DFT results

| formula | space group | case | functional | remark | volume [Å³ per atom] | experiment |
|---|---|---|---|---|---|---|
| orthorhombic MoN2Ti | Imm2, #44 | ε_biax = -1.6% in the (001) plane | r2SCAN | - | 9.6 | - |
| orthorhombic dititanium oxide | Pnnm, #58 | - | r2SCAN | - | 12.0 | - |
| hexagonal B3C3Sc | P6_322, #182 | - | r2SCAN+rVV10 | - | 10.2 | - |
| rhombohedral B2O6Rb2Zr | R-3m, #166 | - | r2SCAN | - | 13.9 | - |
| tetragonal FeH2Mn | P4/mmm, #123 | - | r2SCAN | - | 7.3 | - |
| trigonal diuranium trioxide | P-3m1, #164 | - | r2SCAN | - | 15.1 | - |
| monoclinic AgKO2 | C2/m, #12 | - | r2SCAN+rVV10 | - | 15.7 | - |
| anti-La2O3-type Mg3Sb2 | - | under 1 GPa pressure | PBE+D4 | doubtful: the cell isn't fully relaxed | 25.8 | Mg3Sb2 (P-3m1) at ambient pressure: volume = 26.18 Å³/atom (diffraction) |
| trigonal Ag2CuTi | P3m1, #156 | - | EAM (force field) | - | 16.3 | - |
| NaSbTeO6 | Imma | - | r2SCAN | - | 14.6 | - |
| rocksalt lead(II) telluride | - | - | PBE | - | 35.2 | volume = 33.60 Å³/atom (diffraction) |
| monoclinic La2NiO6Rh | C2/m, #12 | - | r2SCAN+U | - | 12.2 | - |
| 3R-silver indium oxide | - | - | PBEsol | - | 14.6 | volume = 14.63 Å³/atom (diffraction) |
| 3R-ZIS | - | - | optB86b-vdW | - | 23.0 | volume = 22.65 Å³/atom (diffraction) |
| hexagonal Al3Sc2Ta2 | P6/mmm, #191 | ε_biax = -1% in the (0001) plane | PBEsol | - | 17.5 | - |
| alpha-iron trifluoride | - | - | r2SCAN+U | - | 12.8 | volume = 12.98 Å³/atom (diffraction) |
| cubic ordered Na1.75Li0.25Se | P-43m, #215 | - | LDA | - | 23.8 | - |
| tetragonal vanadium(IV) oxide sulfate | P4/n, #85 | - | PBE | - | 14.1 | VO(SO4) (Pnma): volume = 11.72 Å³/atom (diffraction) |
| tetragonal Bi2LiNa2Y | P-4m2, #115 | - | r2SCAN+rVV10 | - | 31.5 | - |
| MgAgAs | F-43m | - | PBEsol | - | 19.8 | volume = 20.25 Å³/atom (diffraction) |
| trigonal manganese(II) hexacyanoruthenate(II) | P-31m, #162 | - | r2SCAN | - | 14.1 | - |
| monoclinic FeP6Pd | C2/m, #12 | - | r2SCAN | - | 15.4 | - |
| trigonal BeS2Zn | P3m1, #156 | -2% [0001] uniaxial strain | SevenNet-0 (machine-learned potential) | - | 17.2 | - |
| triclinic CoH3O5Ti | P1, #1 | - | r2SCAN+rVV10 | - | 8.5 | - |
| monoclinic ordered Cd0.5Zn0.5O2H2 | P2_1, #4 | - | r2SCAN+D4 | - | 8.9 | - |
| rocksalt sodium bromide | - | +2% [001] uniaxial strain | r2SCAN | - | 26.4 | unstrained NaBr (Fm-3m): volume = 26.64 Å³/atom (diffraction) |
| orthorhombic Gd3O7Sb | Cmcm, #63 | - | PBE+U | - | 14.1 | - |
| rock-salt LaS | Fm-3m | +2% biaxial strain in the (001) plane | optB88-vdW | - | 26.6 | unstrained LaS (Fm-3m): volume = 24.24 Å³/atom (diffraction) |
| KWOF2 | I212121 | - | r2SCAN+rVV10 | - | 14.1 | - |
| hexagonal cesium magnesium fluoride | P6_3/mmc, #194 | - | r2SCAN | - | 17.8 | - |
| tetragonal Al2LiOs | P4/mmm, #123 | - | PBEsol | - | 13.9 | - |
| cubic cesium hexachloroselenate | Fm-3m, #225 | - | r2SCAN+rVV10 | - | 29.5 | volume = 30.00 Å³/atom (diffraction) |